Simulation summary

| Crystal | Symmetry | Case | Theory | Remark | Result | observed |
|---|---|---|---|---|---|---|
| MoCl3 | Pm-3m | - | r2SCAN meta-GGA | - | V/N 27.2 Å³/atom | MoCl3 (C2/c): volume 22.32 Å³/atom (diffraction) |
| Al2MgGeN4 | No. 31 | - | r²SCAN+rVV10 | - | enthalpy of formation -1.23 eV per atom | - |
| IrNi2Mg2Li2O8 | No. 35 | - | r²SCAN+U | - | crystal density 5.73 g/cc; energy above the convex hull of competing phases 78 meV per atom | - |
| LaCoZn2Ga | P4/mmm | - | r2SCAN meta-GGA | - | enthalpy of formation -0.30 eV per atom | - |
| GaNi2Ti2Sb | No. 122 | Ni vacancy | r²SCAN with HSE06 band edges | - | zero-phonon transition energy for electron capture by the q = +1 defect 0.50 eV; Franck–Condon shift for electron capture at charge +1 0.12 eV; mean phonon energy ħω for electron capture at q = +1 25 meV; lower bound on the Huang–Rhys factor S for electron capture in charge state +1 4.7; classical CC-diagram barrier to nonradiative electron trapping by a defect of charge +1 0.32 eV; emission peak energy for radiative electron capture in charge state +1 0.39 eV | - |
| perovskite potassium tantalum oxide | - | - | HSE06 hybrid DFT | - | calculated band gap 3.59 eV | band gap 3.5 eV (n-type) |
| HfO2 | Pca21 | Al on Hf's site next to Al on Hf's site | r2SCAN meta-GGA | the host may rearrange around Al_Hf–Al_Hf(0) | transition level (0/2-) above E_v 0.79 eV | - |
| α-gallium germanium telluride | - | Te vacancy, at the allowed chemical potentials that minimize its formation energy | r²SCAN+rVV10 with HSE06 band edges | - | formation energy at the VBM for charge state +2 2.73 eV; formation energy at the VBM for charge state 0 1.89 eV; formation energy at the VBM for charge state -1 2.36 eV; formation energy at the VBM for charge state -2 2.89 eV; formation energy at the VBM for charge state -3 4.25 eV | - |
| a-HfO2/largely disordered Pb3V interface, with 2 interfacial O atoms per nm² | - | - | r2SCAN meta-GGA | a learned potential made the glass | vacuum work function of the separated metal slab 4.731 eV; rigid work of separation 1.767 J/m² | - |
| C17H15BrOS | No. 4 | - | r²SCAN+SOC | - | valence-band spin splitting 0.00 meV; conduction-band spin splitting 3 meV | - |
| C3H5LiO4 | No. 14 | - | r²SCAN+rVV10 | - | elastic modulus c46 2.9 GPa | - |
| ordered Ga0.5Al0.5BO3 | No. 148 | - | r2SCAN meta-GGA | - | elastic modulus c15 1.1 GPa | - |
| AgBi2RuO8 | Cmmm | at 300 K | r2SCAN meta-GGA | metallic, and in good metals electrons carry most of the heat; the lattice part leaves out scattering by electrons, so may be too high | lattice heat conductivity 7.7 W/m-K; κ_lat without phonon-isotope scattering 7.8 W/m-K; lattice thermal conductivity at a grain size of 100 nm 5.4 W/m-K; lattice component of thermal diffusivity 3.0 mm²/s; C_V per unit volume 2.61 MJ/(m³ K); mode-heat-capacity-weighted average anharmonic linewidth as a percentage of frequency 2.6 | - |
| Ga5O8H | No. 186 | - | r2SCAN meta-GGA | - | E(VB) − E(VB−1) 0.00 eV | - |
| CdHgZn3S5 | Imm2 | - | PET-OMAD-S (machine-learned potential) | - | lowest optical phonon frequency at Γ (imaginary shown as negative) 31.65 cm^-1; isotropic average of the lattice thermal conductivity tensor at room temperature 3.749 W/m-K; mean κ_lat of the monoisotopic crystal at room temperature 3.891 W/m-K | - |
| Ga2Ni5Mn | No. 139 | - | r2SCAN meta-GGA | not the ground state; doubtful: it includes the strain energy of another functional's geometry | enthalpy of formation -0.24 eV per atom | - |